First-principles data

r2SCAN+rVV10 run on chalcopyrite lithium aluminum ditelluride finished: calculated minimum direct band gap = 2.67 eV
HSE run on SrBiRuO6 (#163) finished: calculated minimum direct band gap = 2.25 eV
HSE run on Bi3ScS6 (#148) finished: calculated minimum direct band gap = 2.37 eV, calculated E_g (with SOC) = 1.80 eV, calculated SOC-corrected minimum direct gap = 1.80 eV
r²SCAN run on Cs3InGa8 (#119) finished: calculated minimum direct band gap = 0.59 eV
r²SCAN run on Ag3CrO4Cl (P4/nmm) finished: calculated minimum direct band gap = 1.63 eV
HSE run on CsBaPSe4 (#11) finished: calculated minimum direct band gap = 2.33 eV, calculated E_g (with SOC) = 2.33 eV
HSE run on Ca2BiI (#166) finished: calculated minimum direct band gap = 1.69 eV
HSE run on Ba2Zn3F10 (#12) finished: calculated minimum direct band gap = 7.06 eV, calculated E_g (with SOC) = 7.00 eV
HSE run on Na3LiTh2S6 (#12) finished: calculated minimum direct band gap = 3.74 eV, calculated E_g (with SOC) = 3.73 eV, calculated SOC-corrected minimum direct gap = 3.73 eV
HSE run on Ge3As2Te6 (#166) finished: calculated minimum direct band gap = 0.32 eV, calculated E_g (with SOC) = 0.07 eV
HSE run on zinc silicon diarsenide (#112) finished: calculated minimum direct band gap = 1.27 eV; vs measured: ZnSiAs2 (I-42d): smallest direct gap 2.12 eV (300 K, reflectance spectra)
HSE run on BaZnCl4 (Pbcn) finished: calculated minimum direct band gap = 6.22 eV
QSGW run on M'-yttrium orthotantalate, r2SCAN-optimized structure finished: calculated minimum direct band gap = 7.94 eV; vs measured: YTaO4 (C2/c): band gap 5.0 eV (transmittance)
HSE run on Sr3Sn2As4 (#14) finished: calculated minimum direct band gap = 1.34 eV, calculated E_g (with SOC) = 1.19 eV, calculated SOC-corrected minimum direct gap = 1.32 eV
r²SCAN run on Ba2ScO3Br (#129) finished: calculated minimum direct band gap = 4.23 eV
HSE run on Sr2AtO6H (#1) finished: calculated minimum direct band gap = 3.02 eV, calculated E_g (with SOC) = 2.95 eV, calculated SOC-corrected minimum direct gap = 3.07 eV
GW (G₀W₀@r2SCAN) run on thiospinel CoRh2S4 (#227) finished: calculated minimum direct band gap = 0.66 eV, calculated E_g (with SOC) = 0.57 eV, renormalisation factor Z at the valence-band maximum = 0.71, Z(CBM) = 0.70
HSE run on AgIrO4 (#2) finished: calculated minimum direct band gap = 0.80 eV
HSE run on GeSbSe (C2/m) finished: calculated minimum direct band gap = 1.13 eV
PBE0 run on CsHoZnTe3 (#63) (remark: 4f levels left out) finished: calculated minimum direct band gap = 2.80 eV; vs measured: band gap 2.12 eV (approximate value)
HSE run on Fe2CoAs2P4 (#14) finished: calculated minimum direct band gap = 1.11 eV
HSE run on ZnInGaTe2Se2 (#1) finished: calculated minimum direct band gap = 1.93 eV, calculated E_g (with SOC) = 1.75 eV, calculated SOC-corrected minimum direct gap = 1.75 eV
HSE run on Y3VO6 (#36) finished: calculated minimum direct band gap = 3.06 eV, ρ = 5.15 g/cc, energy relative to competing phases = 68 meV per atom
HSE run on CdHF3 (P21/c) finished: calculated minimum direct band gap = 6.12 eV, calculated E_g (with SOC) = 6.06 eV